| Crystal | Space group | Case | Functional | Remark | Calculated band gap [eV] | lab value |
|---|---|---|---|---|---|---|
| Li3ClIBr | Cc | - | CAM-B3LYP | - | 8.31 | - |
| Cu2Co8Ni | C2/m | - | HSE06 | doubtful: the cell isn't fully relaxed | 0.00 | - |
| Rb2ZrBr5I | I4mm | - | AM05 | - | 2.34 | - |
| Mg6MnAs2 | P-62m | P-62m ordered phase, 50% dissimilar pairs | PBEsol | - | 0.00 | - |
| K2Ni2NpSe4 | C2/m | - | HSE06 | - | 0.00 | - |
| SrIn2Si2O8 | P2_1/c | - | HSE06 | - | 4.41 | - |
| cubic strontium dichloride | - | - | GW (G0W0 from r²SCAN) | - | 8.11 | band gap = 7.5 eV (Cl K and L2) |
| BaCaZnAu2 | I-4m2 | - | HSE06 | - | 0.00 | - |